Calculated properties

According to G₀W₀@r2SCAN, perovskite neodymium scandate (remark: 4f levels left out) has a minimum direct G0W0 band gap (r2SCAN starting point) of 6.89 eV and an offset of the smallest direct gap above the band gap in G0W0 starting from r2SCAN of 0.00 eV. In experiments on NdScO3 (Pnma), the optical gap is 5.52 eV (extrapolated as a direct edge, at an unstated temperature, by spectroscopic ellipsometry, on a film). According to G₀W₀@r2SCAN, the indium tin bromide InSn₂Br₅ [I4/mcm] (start: r²SCAN) has a minimum direct G0W0 band gap (r2SCAN starting point) of 3.93 eV and an offset of the smallest direct gap above the band gap in G0W0 starting from r2SCAN of 0.18 eV. According to G₀W₀@r2SCAN, the gallium aluminum antimonide GaAl₃Sb₄ [Pmn2₁] (start: r²SCAN) has a minimum direct G0W0 band gap (r2SCAN starting point) of 1.67 eV and an offset of the smallest direct gap above the band gap in G0W0 starting from r2SCAN of 0.12 eV. At the G₀W₀@r2SCAN level, Lu₂CdN₈O₂₄ [I-4] (start: r²SCAN) shows a minimum direct G0W0 band gap (r2SCAN starting point) of 7.78 eV and an offset of the smallest direct gap above the band gap in G0W0 starting from r2SCAN of 0.00 eV.